crystal & symmetry & case & theory & result & measured \\
\hline
B20 CoSi & P213 & double counting: fixed, bands: r2scan, kelvin: 600 & r2SCAN+DMFT at 600 K with a fixed double counting, paramagnetic & charge gap of the paramagnetic DMFT solution 0.0 eV; DMFT mass enhancement 1/Z 1.28; Sommerfeld parameter γ per f.u. in dynamical mean-field theory (DMFT) 0.9 mJ/(mol K²); maximum persistent local magnetic moment along one axis in the paramagnetic state (DMFT) 0.05 Bohr magnetons & CoSi (P213): Sommerfeld coefficient = 1.3 mJ/(mol K²) \\
FeSi & P21/c & double counting: fixed, bands: pbesol, kelvin: 600 & PBEsol+DMFT at 600 K with a fixed double counting, paramagnetic & charge gap of the paramagnetic DMFT solution 0.0 eV; DMFT mass enhancement 1/Z 1.70; Sommerfeld parameter γ per f.u. in dynamical mean-field theory (DMFT) 11.3 mJ/(mol K²); maximum persistent local magnetic moment along one axis in the paramagnetic state (DMFT) 0.50 Bohr magnetons; maximum root-mean-square z component of the instantaneous local moment in DMFT 1.70 Bohr magnetons & FeSi (P213): band gap = 0.06 eV (electrical transport); FeSi (cubic, P213): Sommerfeld coefficient = 5.1 mJ/(mol K²) (linear term below 0.1 K, from defect-induced carriers) \\
YFe2Ge2 & I4/mmm & double counting: fixed, bands: pbesol, kelvin: 600 & PBEsol+DMFT at 600 K with a fixed double counting, paramagnetic & charge gap of the paramagnetic DMFT solution 0.0 eV; DMFT mass enhancement 1/Z 3.38; Sommerfeld parameter γ per f.u. in dynamical mean-field theory (DMFT) 57.7 mJ/(mol K²); maximum persistent local magnetic moment along one axis in the paramagnetic state (DMFT) 1.59 Bohr magnetons; maximum root-mean-square z component of the instantaneous local moment in DMFT 2.24 Bohr magnetons & YFe2Ge2 (I4/mmm): Sommerfeld coefficient = 100 mJ/(mol K²) (roughly); YFe2Ge2 (ThCr2Si2 type, I4/mmm): band gap = 0 eV (a metal, no gap) \\
oP10-iron tetraboride & - & double counting: fixed, bands: r2scan, kelvin: 600 & r2SCAN+DMFT at 600 K with a fixed double counting, paramagnetic & charge gap of the paramagnetic DMFT solution 0.0 eV; DMFT mass enhancement 1/Z 1.20; Sommerfeld parameter γ per f.u. in dynamical mean-field theory (DMFT) 4.3 mJ/(mol K²); DMFT persistent local moment 0.20 Bohr magnetons; maximum root-mean-square z component of the instantaneous local moment in DMFT 1.57 Bohr magnetons & FeB4 (Pnnm): band gap = 0 eV (a metal, no gap), Sommerfeld coefficient = 10.2 mJ/(mol K²) (from the specific heat) \\
FeB-type MnB & Pnma & - & PBEsol+DMFT at 600 K with a fixed double counting, paramagnetic & charge gap of the paramagnetic DMFT solution 0.0 eV; DMFT mass enhancement 1/Z 3.20; Sommerfeld parameter γ per f.u. in dynamical mean-field theory (DMFT) 21.2 mJ/(mol K²); maximum root-mean-square z component of the instantaneous local moment in DMFT 2.27 Bohr magnetons; maximum persistent local magnetic moment along one axis in the paramagnetic state (DMFT) 1.30 Bohr magnetons & band gap = 0 eV (a metal, no gap), Sommerfeld coefficient = 5.48 mJ/(mol K²) \\
rocksalt vanadium carbide & - & - & PBEsol+DMFT at 600 K with a fixed double counting, paramagnetic & charge gap of the paramagnetic DMFT solution 0.0 eV; DMFT mass enhancement 1/Z 1.20; Sommerfeld parameter γ per f.u. in dynamical mean-field theory (DMFT) 3.1 mJ/(mol K²); maximum root-mean-square z component of the instantaneous local moment in DMFT 1.73 Bohr magnetons; maximum persistent local magnetic moment along one axis in the paramagnetic state (DMFT) 0.10 Bohr magnetons & band gap = 0 eV (NaCl type, a metal, no gap), Sommerfeld coefficient = 3.14 mJ/(mol K²) (nearly stoichiometric, composition closest to 1:1) \\
C49 titanium disilicide & #63 & - & r2SCAN+DMFT at 600 K with a fixed double counting, paramagnetic & charge gap of the paramagnetic DMFT solution 0.0 eV; DMFT mass enhancement 1/Z 1.10; Sommerfeld parameter γ per f.u. in dynamical mean-field theory (DMFT) 1.7 mJ/(mol K²); maximum root-mean-square z component of the instantaneous local moment in DMFT 1.62 Bohr magnetons; maximum persistent local magnetic moment along one axis in the paramagnetic state (DMFT) 0.10 Bohr magnetons & band gap = 0 eV (C49, metallic, no gap); TiSi2 (face-centred orthorhombic, Fddd): Sommerfeld coefficient = 3.36 mJ/(mol K²) (single crystal, low-temperature heat capacity) \\
MAX-phase chromium aluminum carbide & - & u: 4.3, j: 0.57, double counting: fixed, bands: pbesol, kelvin: 600 & PBEsol+DMFT at 600 K with U = 4.3 eV, J = 0.57 eV and a fixed double counting, paramagnetic & charge gap of the paramagnetic DMFT solution 0.0 eV; DMFT mass enhancement 1/Z 1.28; Sommerfeld parameter γ per f.u. in dynamical mean-field theory (DMFT) 9.3 mJ/(mol K²); maximum persistent local magnetic moment along one axis in the paramagnetic state (DMFT) 0.28 Bohr magnetons; maximum root-mean-square z component of the instantaneous local moment in DMFT 1.864 Bohr magnetons & Cr2AlC (Cr2AlC type, P63/mmc): Sommerfeld coefficient = 17.148 mJ/(mol K²) (specific heat); Cr2AlC (P63/mmc): band gap = 0 eV (a metal, no gap) \\
lithium iron arsenide (LiFeAs) & #129 & double counting: fixed, kelvin: 600 & PBEsol+DMFT at 600 K with a fixed double counting, paramagnetic & charge gap of the paramagnetic DMFT solution 0.0 eV; DMFT mass enhancement 1/Z 2.90; Sommerfeld parameter γ per f.u. in dynamical mean-field theory (DMFT) 13.5 mJ/(mol K²); DMFT persistent local moment 1.30 Bohr magnetons; DMFT local moment μ_loc (instantaneous) 2.15 Bohr magnetons & LiFeAs (P4/nmm): Sommerfeld coefficient = 9.99 mJ/(mol K²) (above the critical temperature, by relaxation calorimetry, on a single crystal) \\
rock-salt TiC & Fm-3m & - & PBEsol+DMFT at 600 K with a fixed double counting, paramagnetic & charge gap of the paramagnetic DMFT solution 0.0 eV; DMFT mass enhancement 1/Z 1.00; Sommerfeld parameter γ per f.u. in dynamical mean-field theory (DMFT) 0.7 mJ/(mol K²); maximum root-mean-square z component of the instantaneous local moment in DMFT 1.49 Bohr magnetons; maximum persistent local magnetic moment along one axis in the paramagnetic state (DMFT) 0.00 Bohr magnetons & Sommerfeld coefficient = 0.51 mJ/(mol K²) (B1 (NaCl type)) \\
β-iron monoboride & #62 & double counting: fixed, bands: pbesol, kelvin: 600 & PBEsol+DMFT at 600 K with a fixed double counting, paramagnetic & charge gap of the paramagnetic DMFT solution 0.0 eV; DMFT mass enhancement 1/Z 2.40; Sommerfeld parameter γ per f.u. in dynamical mean-field theory (DMFT) 21.0 mJ/(mol K²); maximum persistent local magnetic moment along one axis in the paramagnetic state (DMFT) 0.90 Bohr magnetons; maximum root-mean-square z component of the instantaneous local moment in DMFT 1.92 Bohr magnetons & FeB (Pnma): band gap = 0 eV (a metal, no gap), Sommerfeld coefficient = 10.33 mJ/(mol K²) \\
chromium diboride (CrB2) & #166 & double counting: fixed, bands: pbesol, kelvin: 600 & PBEsol+DMFT at 600 K with a fixed double counting, paramagnetic & charge gap of the paramagnetic DMFT solution 0.0 eV; DMFT mass enhancement 1/Z 1.27; Sommerfeld parameter γ per f.u. in dynamical mean-field theory (DMFT) 3.7 mJ/(mol K²); maximum persistent local magnetic moment along one axis in the paramagnetic state (DMFT) 0.18 Bohr magnetons; maximum root-mean-square z component of the instantaneous local moment in DMFT 1.88 Bohr magnetons & CrB2 (P6/mmm): band gap = 0 eV (a metal, no gap), Sommerfeld coefficient = 13.59 mJ/(mol K²) \\
β-diniobium carbide & #162 & - & r2SCAN+DMFT at 600 K with a fixed double counting, paramagnetic & charge gap of the paramagnetic DMFT solution 0.0 eV; DMFT mass enhancement 1/Z 1.08; Sommerfeld parameter γ per f.u. in dynamical mean-field theory (DMFT) 2.4 mJ/(mol K²); maximum root-mean-square z component of the instantaneous local moment in DMFT 1.68 Bohr magnetons; maximum persistent local magnetic moment along one axis in the paramagnetic state (DMFT) 0.05 Bohr magnetons & NbC0.5 (alloy, orthorhombic): band gap = 0 eV (a metal, no gap), Sommerfeld coefficient = 0.839 mJ/(mol K²) \\
O3SrV & #194 & double counting: following, bands: pbesol, kelvin: 600 & PBEsol+DMFT at 600 K, paramagnetic & charge gap of the paramagnetic DMFT solution 0.0 eV; DMFT mass enhancement 1/Z 1.77; Sommerfeld parameter γ per f.u. in dynamical mean-field theory (DMFT) 13.1 mJ/(mol K²); maximum persistent local magnetic moment along one axis in the paramagnetic state (DMFT) 0.52 Bohr magnetons; maximum root-mean-square z component of the instantaneous local moment in DMFT 1.58 Bohr magnetons & O3SrV (Pm-3m): Sommerfeld coefficient = 8.2 mJ/(mol K²) (from about 0.5 to 20 K, by heat-pulse calorimetry, on a polycrystal) \\
hexagonal nickel(II) sulfide & - & double counting: following, kelvin: 600 & PBEsol+DMFT at 600 K, paramagnetic & charge gap of the paramagnetic DMFT solution 0.0 eV; DMFT mass enhancement 1/Z 1.60; Sommerfeld parameter γ per f.u. in dynamical mean-field theory (DMFT) 4.6 mJ/(mol K²); maximum persistent local magnetic moment along one axis in the paramagnetic state (DMFT) 0.20 Bohr magnetons; maximum root-mean-square z component of the instantaneous local moment in DMFT 1.11 Bohr magnetons & NiS (NiAs type, P63/mmc): Sommerfeld coefficient = 6 mJ/(mol K²) (approximate, metallic high-temperature or high-pressure phase); NiS (hexagonal NiAs-type, low-temperature phase, P63/mmc): band gap = 0.15 eV (single crystal, optical reflectivity) \\
BNi4Y & #191 & - & PBEsol+DMFT at 600 K with a fixed double counting, paramagnetic & charge gap of the paramagnetic DMFT solution 0.0 eV; DMFT mass enhancement 1/Z 1.31; Sommerfeld parameter γ per f.u. in dynamical mean-field theory (DMFT) 6.2 mJ/(mol K²); maximum root-mean-square z component of the instantaneous local moment in DMFT 1.03 Bohr magnetons; maximum persistent local magnetic moment along one axis in the paramagnetic state (DMFT) 0.09 Bohr magnetons & band gap = 0 eV (a metal, no gap), Sommerfeld coefficient = 14.1 mJ/(mol K²) (at a low temperature, from the heat capacity) \\
zeta-Fe2N-type divanadium carbide & - & - & PBEsol+DMFT at 600 K with a fixed double counting, paramagnetic & charge gap of the paramagnetic DMFT solution 0.0 eV; DMFT mass enhancement 1/Z 1.23; Sommerfeld parameter γ per f.u. in dynamical mean-field theory (DMFT) 4.6 mJ/(mol K²); maximum root-mean-square z component of the instantaneous local moment in DMFT 1.80 Bohr magnetons; maximum persistent local magnetic moment along one axis in the paramagnetic state (DMFT) 0.12 Bohr magnetons & VC0.5 (alloy, orthorhombic, Pbcn): band gap = 0 eV (a metal, no gap), Sommerfeld coefficient = 2.27 mJ/(mol K²) \\
4H-niobium diselenide & - & - & r2SCAN+DMFT at 600 K with a fixed double counting, paramagnetic & charge gap of the paramagnetic DMFT solution 0.0 eV; DMFT mass enhancement 1/Z 1.22; Sommerfeld parameter γ per f.u. in dynamical mean-field theory (DMFT) 8.4 mJ/(mol K²); maximum root-mean-square z component of the instantaneous local moment in DMFT 1.69 Bohr magnetons; maximum persistent local magnetic moment along one axis in the paramagnetic state (DMFT) 0.30 Bohr magnetons & band gap = 0 eV (a metal, no gap); NbSe2 (P63/mmc): Sommerfeld coefficient = 19.08 mJ/(mol K²) (from 0.6 to 10 K, by relaxation calorimetry, on a single crystal) \\
CCoY & #63 & - & PBEsol+DMFT at 600 K with a fixed double counting, paramagnetic & charge gap of the paramagnetic DMFT solution 0.0 eV; DMFT mass enhancement 1/Z 1.57; Sommerfeld parameter γ per f.u. in dynamical mean-field theory (DMFT) 14.1 mJ/(mol K²); maximum root-mean-square z component of the instantaneous local moment in DMFT 1.52 Bohr magnetons; maximum persistent local magnetic moment along one axis in the paramagnetic state (DMFT) 0.44 Bohr magnetons & CCoY (P42/mmc): band gap = 0 eV (a metal, no gap), Sommerfeld coefficient = 14.01 mJ/(mol K²) \\
palladium silicide (Pd2Si) & #189 & - & PBEsol+DMFT at 600 K with a fixed double counting, paramagnetic & charge gap of the paramagnetic DMFT solution 0.0 eV; DMFT mass enhancement 1/Z 1.02; Sommerfeld parameter γ per f.u. in dynamical mean-field theory (DMFT) 1.3 mJ/(mol K²); maximum root-mean-square z component of the instantaneous local moment in DMFT 0.73 Bohr magnetons; maximum persistent local magnetic moment along one axis in the paramagnetic state (DMFT) 0.00 Bohr magnetons & band gap = 0 eV (a metal, no gap), Sommerfeld coefficient = 1.659 mJ/(mol K²) (low-temperature specific heat) \\
chromium germanium carbide MAX phase & #194 & double counting: fixed, bands: pbesol, kelvin: 600 & PBEsol+DMFT at 600 K with a fixed double counting, paramagnetic & charge gap of the paramagnetic DMFT solution 0.0 eV; DMFT mass enhancement 1/Z 1.50; Sommerfeld parameter γ per f.u. in dynamical mean-field theory (DMFT) 12.6 mJ/(mol K²); maximum persistent local magnetic moment along one axis in the paramagnetic state (DMFT) 0.50 Bohr magnetons; maximum root-mean-square z component of the instantaneous local moment in DMFT 1.98 Bohr magnetons & Cr2GeC (Cr2AlC type, P63/mmc): band gap = 0 eV (a metal, no gap), Sommerfeld coefficient = 25 mJ/(mol K²) (specific heat) \\
CoGeY & #62 & double counting: fixed, bands: pbesol, kelvin: 600 & PBEsol+DMFT at 600 K with a fixed double counting, paramagnetic & charge gap of the paramagnetic DMFT solution 0.0 eV; DMFT mass enhancement 1/Z 1.37; Sommerfeld parameter γ per f.u. in dynamical mean-field theory (DMFT) 6.9 mJ/(mol K²); maximum persistent local magnetic moment along one axis in the paramagnetic state (DMFT) 0.27 Bohr magnetons; maximum root-mean-square z component of the instantaneous local moment in DMFT 1.47 Bohr magnetons & CoGeY (Pnma): band gap = 0 eV (a metal, no gap), Sommerfeld coefficient = 6.6 mJ/(mol K²) (below 10 K, from the specific heat, on a single crystal) \\